{"compound": "Na2NpTaN4", "space_group": "P2/m, No. 10", "method": "r²SCAN shifted to the HSE06 gap", "calculated E_onset − E_g [eV]": 0.32, "photon energy hν at the 10 per micron onset of direct absorption [eV]": 2.35, "absorption coefficient at 589 nm from direct transitions [per μm]": 0.00, "ideal solar cell efficiency for a 0.5 μm thick absorber with direct absorption only [%]": 14.0}
{"compound": "Zr2HgGa", "space_group": "P4/mmm, No. 123", "system": "lattice parameters set to Zr2HgAl values", "method": "DFT-LDA", "N(E) within ~0.2 eV of E_F [states/eV per atom]": 0.741, "Fermi velocity averaged over the Fermi surface [10⁵ m/s]": 4.014}
{"compound": "Y5NiPb3", "space_group": "P63/mcm, No. 193", "method": "r2SCAN meta-GGA", "electronic density of states at the Fermi level N(E_F) [per eV per atom]": 0.74}
{"compound": "Ba2HoNbO6 (barium holmium niobate)", "space_group": "Fm-3m, No. 225", "method": "r²SCAN shifted to the HSE06 gap", "photon energy hν at the 10 per micron onset of direct absorption [eV]": 4.92, "absorption coefficient at 589 nm from direct transitions [per μm]": 0.00, "ideal solar cell efficiency for a 0.5 μm thick absorber with direct absorption only [%]": 0.0}
{"compound": "Zr3MoAl8", "space_group": "R3m, No. 160", "method": "r2SCAN meta-GGA", "reflectance at a wavelength of 450 nm [%]": 53, "reflectance at a wavelength of 550 nm [%]": 52, "reflectance at a wavelength of 633 nm [%]": 54, "reflectance at a wavelength of 650 nm [%]": 53}
{"compound": "Pd2AuSn", "space_group": "P4/mmm", "method": "DFT (PBEsol)", "remark": "without LO-TO splitting", "highest-frequency Γ mode without LO–TO splitting [cm⁻¹]": 177}
{"compound": "thortveitite-type cadmium pyrovanadate", "method": "r2SCAN meta-GGA", "principal component of the electric field gradient at the cadmium site [×10²¹ V/m²]": 5.87, "electric field gradient asymmetry η at the cadmium nucleus": 0.45, "principal component of the electric field gradient at the vanadium site [×10²¹ V/m²]": 5.24, "electric field gradient asymmetry η at the vanadium nucleus": 0.35, "magnitude of C_Q(V) [MHz]": 6.59, "frequency of the uppermost V NQR line [MHz]": 1.39}
{"compound": "HfMn2Pt9", "space_group": "P4/mmm, No. 123", "method": "r2SCAN meta-GGA", "electronic density of states at the Fermi level N(E_F) [per eV per atom]": 0.73}
{"compound": "bcc Ta(110)/cubic BAs(110) interface", "method": "r²SCAN+rVV10", "shortest film–substrate distance [angstrom]": 2.36, "interface dipole Δ [eV]": 0.22}
{"compound": "tetragonal Ni2B(101)/hexagonal ZnO(10-10) interface", "method": "r²SCAN+rVV10", "remark": "this method failed a lab check: work of separation", "interface separation energy [J/m^2]": 2.08}
{"compound": "SrV4O8", "space_group": "C2/m, No. 12", "method": "r²SCAN+U", "magnetization [T]": 0.39}
{"compound": "Tl2CoCl4", "space_group": "P21/m", "method": "r²SCAN+U+rVV10", "electron effective mass at 14° from [10−1] [m_0]": 8.0, "electron effective mass at 6° from [101] [m_0]": 26, "electron m* (∥ b) [m_0]": 28}
{"compound": "ordered MgSe0.0625S0.9375", "space_group": "I-43m, No. 217", "method": "r²SCANh", "mean atomic volume [A^3/atom]": 22.8}
{"compound": "WC (tungsten monocarbide)", "space_group": "P63/mmc, No. 194", "method": "DFT (PBEsol)", "transverse sound velocity v_t of the polycrystalline aggregate [km s⁻¹]": 4.081, "Debye characteristic temperature from elastic data [K]": 617.0, "experiment": "WC (P-6m2): transverse speed of sound = 4.4 km/s (ceramic, 98.5% dense, sound velocity measurement); WC (hexagonal, P-6m2): Debye temperature = 493 K (calorimetric, computed per mole of metal atoms only, low-temperature specific heat)"}
{"compound": "junction between Mg0.375Cd0.0625Zn0.5625O and MgxZn1−xO (x = 0.1875), pseudomorphic on In0.3125Al0.6875N(0001)", "method": "HSE06 with spin–orbit coupling", "band offset CBM(Mg0.1875Zn0.8125O) − CBM(Mg0.375Cd0.0625Zn0.5625O) [eV]": -0.074, "calculated band gap of Mg0.375Cd0.0625Zn0.5625O [eV]": 3.104, "calculated band gap of Mg0.1875Zn0.8125O [eV]": 2.860}
{"compound": "K2PrBr5", "space_group": "Pnma, No. 62", "method": "r²SCAN+rVV10", "bulk modulus K [GPa]": 21}
{"compound": "SiMgOx glass (Si:Mg = 92:8)", "method": "r²SCAN+rVV10", "remark": "a learned potential made the glass", "mass density (ρ) [g/cc]": 2.287, "elastic modulus (E) [GPa]": 71.259, "average cation coordination": 4.024, "mean bond length [angstrom]": 1.653, "formation energy E_f [eV atom⁻¹]": -2.960}
{"compound": "LiMnSb", "space_group": "P4/nmm", "method": "r²SCAN with spin–orbit coupling", "anisotropy constant K [MJ/m³]": 0.80, "MAE [meV per magnetic atom]": 0.34}
{"compound": "CsSiN", "space_group": "P4/nmm, No. 129", "method": "DFT (PBEsol)", "formation enthalpy [eV atom⁻¹]": 0.10}
{"compound": "WNiP", "space_group": "P-62m, No. 189", "method": "DFT-LDA", "remark": "doubtful: it includes the strain energy of another functional's geometry", "formation enthalpy [eV atom⁻¹]": -0.47}
{"compound": "La2ScAl", "space_group": "P21/m, No. 11", "method": "r2SCAN meta-GGA", "magnitude of C_Q(Al) [MHz]": 2.19, "frequency of the uppermost Al NQR line [MHz]": 0.614}
{"compound": "ordered K1.5Na0.5ThO3", "space_group": "C2/c, No. 15", "system": "thorium-on-sodium antisite defect (ThNa), growth conditions giving the lowest defect formation energy", "method": "r²SCAN with HSE06 band edges", "formation energy (charge +3, Fermi level at VBM) [eV]": -7.39, "formation energy (charge +2, Fermi level at VBM) [eV]": -3.19, "formation energy (charge +1, Fermi level at VBM) [eV]": 1.44, "formation energy (charge 0, Fermi level at VBM) [eV]": 6.19, "formation energy (charge -1, Fermi level at VBM) [eV]": 11.41, "formation energy (charge -2, Fermi level at VBM) [eV]": 16.98}
{"compound": "Ba2CaCdC4O12", "space_group": "Pm", "method": "HSE06 hybrid DFT", "remark": "doubtful: it includes the strain energy of another functional's geometry", "formation enthalpy [eV atom⁻¹]": -2.13}
{"compound": "SrAlSi2", "space_group": "P-3m1, No. 164", "method": "r2SCAN meta-GGA", "shear elastic modulus [GPa]": 39.1, "elastic modulus (E) [GPa]": 96.3, "Poisson's ratio": 0.23, "calculated density [g/cc]": 3.10, "hydrostatic bulk modulus [GPa]": 57.9, "A^U": 0.62}
{"compound": "Y2NiIrSi4", "space_group": "Amm2, No. 38", "method": "r2SCAN meta-GGA", "remark": "metallic, and in good metals electrons carry most of the heat", "Pugh's ratio B/G": 2.39, "longitudinal sound velocity v_L [km s⁻¹]": 5.63, "shear wave velocity [km s⁻¹]": 2.92, "Debye sound velocity v_D [km s⁻¹]": 3.27, "Debye temperature (Θ_D) [K]": 378, "lower limit of lattice thermal conductivity [W/mK]": 0.96}
{"compound": "Ruddlesden-Popper Ca3Ti2O7", "system": "nickel at the titanium position (NiTi), growth conditions giving the lowest defect formation energy", "method": "r²SCAN with HSE06 band edges", "ΔH_f (E_F = E_VBM + E_g/2) [eV]": 0.47}
{"compound": "Ba6PtSb2", "space_group": "P-62m, No. 189", "method": "r²SCAN+rVV10", "magnetization [T]": 0.032, "degree of spin polarisation at the Fermi energy [%]": 2}
{"compound": "RhIrIn4", "space_group": "P4/mmm, No. 123", "method": "r2SCAN meta-GGA", "lightness (L*)": 66, "redness (a*)": 4, "CIELAB yellow-blue coordinate b*": 5, "C*_ab": 7}
{"compound": "SrAlO3", "space_group": "Pm-3m, No. 221", "method": "r2SCAN meta-GGA", "minimum optical phonon frequency ω_min at the Γ point (imaginary modes negative) [cm⁻¹]": 205.3}
{"compound": "PtB (platinum monoboride)", "space_group": "I4/mmm, No. 139", "method": "r2SCAN meta-GGA", "shear elastic modulus [GPa]": 76.4, "elastic modulus (E) [GPa]": 203, "Poisson's ratio": 0.33, "calculated density [g/cc]": 12.5, "hydrostatic bulk modulus [GPa]": 191, "A^U": 2.6, "experiment": "PtB (P63/mmc): density = 17.253 g/cm³ (X-ray)"}
{"compound": "Ba2SrFe2SnO9", "space_group": "P-3m1, No. 164", "method": "DFT (PBEsol)", "remark": "doubtful: the cell and its end members may not have kept one structure", "ΔH_mix relative to Sr3Fe2SnO9 (P-3m1) and Ba3Fe2SnO9 (P-3m1) [meV per atom]": 0.944}
{"compound": "marcasite-type NiSb2(010)/orthorhombic AlGaN2(010) [wurtzite (10-10)] interface", "method": "r²SCAN+rVV10", "remark": "this method failed a lab check: work of separation", "interface separation energy [J/m^2]": 1.33}